Simulation summary

Calculations on ZrNbCoSi₂ (I4̄m2) with PBEsol+DMFT yield a Sommerfeld coefficient of 31.845 mJ/(mol K²).
With PBEsol+DMFT, we obtain for the (001) surface of TiTaB3 (Cmcm) (9.2 Å film) a Sommerfeld coefficient of 5.055 mJ/(mol K²).
With PBEsol+DMFT, we obtain for NbCo₂ (Fd3̄m) a Sommerfeld coefficient of 13.974 mJ/(mol K²). In the lab, it shows a Sommerfeld coefficient of 18.9 mJ/(mol K²) (MgCu2 type).
Calculations on FeCo₃S₄ (I4̄2m) with PBEsol+DMFT yield a Sommerfeld coefficient of 30.312 mJ/(mol K²).
Calculations on NiSiGe (Pmn2₁) with PBEsol+DMFT yield a Sommerfeld coefficient of 2.595 mJ/(mol K²).
Calculations on Co₃Ga (I4/mmm) with PBEsol+DMFT yield a Sommerfeld coefficient of 88.84 mJ/(mol K²).
Calculations on MgCu2-type LaCo₂ with PBEsol+DMFT yield a Sommerfeld coefficient of 19.872 mJ/(mol K²).
Calculations on the (110) surface of RuCoCuAl (F-43m) (6.1 Å film) with PBEsol+DMFT yield a Sommerfeld coefficient of 34.084 mJ/(mol K²).
Calculations on MnP-type NiSi (Pnma) (+1% biaxial strain in the (100) plane) with PBEsol+DMFT yield a Sommerfeld coefficient of 1.232 mJ/(mol K²). In experiments on unstrained NiSi (Pnma), the Sommerfeld coefficient is 1.73 mJ/(mol K²).
Calculations on Ru₃Al₂B₂ (Cmmm) with PBEsol+DMFT yield a Sommerfeld coefficient of 8.554 mJ/(mol K²).
Calculations on the (100) surface of BaFeRhP2 (I-4m2) (7.7 Å film) with PBEsol+DMFT (remark: doubtful: the result may have an error that comes from the set-up or the analysis) yield a Sommerfeld coefficient of 29.940 mJ/(mol K²).
With PBEsol+DMFT, we obtain for MoNbS4 (P-6m2) a Sommerfeld coefficient of 6.966 mJ/(mol K²).
With PBEsol+DMFT, we obtain for CaMn2NP (Cmcm) a Sommerfeld coefficient of 39.650 mJ/(mol K²).
Calculations on a (1 0 0) slab of LaCo₂AsN (Cmcm) (t_film = 7.5 Å) with PBEsol+DMFT yield a Sommerfeld coefficient of 21.475 mJ/(mol K²).
Calculations on a (0 0 1) slab of Sc₄FeTe (C2/c) (t_film = 7.6 Å) with PBEsol+DMFT yield a Sommerfeld coefficient of 12.786 mJ/(mol K²).
With PBEsol+DMFT, we obtain for WRhCoCu (F4̄3m) a Sommerfeld coefficient of 14.912 mJ/(mol K²).
Calculations on CaRh₂Ge₂ (I4/mmm) with PBEsol+DMFT yield a Sommerfeld coefficient of 3.780 mJ/(mol K²).
With PBEsol+DMFT, we obtain for RuAl₂ (I4/mmm) ((100) biaxial strain, ε = -1.5%) a Sommerfeld coefficient of 0.945 mJ/(mol K²).
With PBEsol+DMFT, we obtain for TiNi₄Al₅ (P4/mmm) a Sommerfeld coefficient of 13.39 mJ/(mol K²).
Calculations on Co2IrPd (P21/m) with PBEsol+DMFT yield a Sommerfeld coefficient of 59.88 mJ/(mol K²).
With PBEsol+DMFT, we obtain for Rh₃Zn (Imm2) a Sommerfeld coefficient of 6.920 mJ/(mol K²).
Calculations on Ti₅Co₄Al (P4/mmm) ((110) biaxial strain, ε = -1%) with PBEsol+DMFT yield a Sommerfeld coefficient of 51.87 mJ/(mol K²).
With PBEsol+DMFT, we obtain for ZrWCrC (P-6m2) a Sommerfeld coefficient of 12.676 mJ/(mol K²).
Calculations on TiCu₂Ga (Fm3̄m) with PBEsol+DMFT yield a Sommerfeld coefficient of 4.580 mJ/(mol K²).